Calculated properties

Task: estimate the DFT-HSE06 result for Mg2O4Zr (Pbam).
Answer: computed direct gap Eg^dir 5.47 eV and computed Eg (with SOC) 5.47 eV

Q: What does DFT-HSE06 give for Ag8Ge4Hg3MoO16 (C2)?
A: The computed direct gap Eg^dir is 1.01 eV.

Task: estimate the DFT-HSE06 result for Rh3B7O13Br (F-43c).
Answer: computed direct gap Eg^dir 3.09 eV and ρ_calc 5.05 g/cm3

Task: estimate the DFT-HSE06 result for CoSi3P3 (P21).
Answer: computed direct gap Eg^dir 2.07 eV and computed Eg (with SOC) 1.88 eV
Experiment gives it a smallest direct gap of 1.63 eV (powder, diffuse reflectance) and a band gap of 1.46 eV (powder, diffuse reflectance).

Q: What does r2SCAN+U give for Cs2VH4F10 (P21/c)?
A: The computed direct gap Eg^dir is 1.61 eV.

Task: estimate the DFT-HSE06 result for O6RhRuYb2 (C2/m).
Answer: computed direct gap Eg^dir 1.50 eV

Q: What does DFT-HSE06 give for CaThCl6 (R-3)?
A: The computed direct gap Eg^dir is 6.51 eV, the computed Eg (with SOC) is 6.35 eV and the computed direct band gap with SOC is 6.48 eV.

Q: What does DFT-r2SCAN give for CuMgO8P2Sr (P-1)?
A: The computed direct gap Eg^dir is 1.70 eV.

Task: estimate the DFT-HSE06 result for BiInS (C2/m).
Answer: computed direct gap Eg^dir 0.78 eV

Q: What does DFT-HSE06 give for Cl3Cs2Na (Cmcm)?
A: The computed direct gap Eg^dir is 6.23 eV and the computed Eg (with SOC) is 6.21 eV.

Task: estimate the DFT-HSE06 result for NaLiNb2Te4 (P-3m1).
Answer: computed direct gap Eg^dir 1.20 eV and computed Eg (with SOC) 0.81 eV

Q: What does DFT-HSE06 give for CrI3 (C2/m)?
A: The computed direct gap Eg^dir is 1.84 eV and the computed Eg (with SOC) is 1.47 eV.
In experiments on it, the optical gap is 1.14 eV (single crystal, 300 K, transmittance and reflectance).

Task: estimate the DFT-HSE06 result for KDy(SO4)2·H2O (P2_1/c) (remark: 4f levels left out).
Answer: computed direct gap Eg^dir 7.62 eV

Q: What does DFT-HSE06 give for CaCsF2H (P4/mmm)?
A: The computed direct gap Eg^dir is 5.78 eV and the computed Eg (with SOC) is 5.59 eV.

Task: estimate the r2SCANh result for AgS2Sc (R3m).
Answer: computed direct gap Eg^dir 2.95 eV, computed Eg (with SOC) 2.15 eV, ρ_calc 4.32 g/cm3 and ΔE vs. competing phases -13 meV per atom

Q: What does DFT-HSE06 give for Se4VW (P-6m2)?
A: The computed direct gap Eg^dir is 0.35 eV.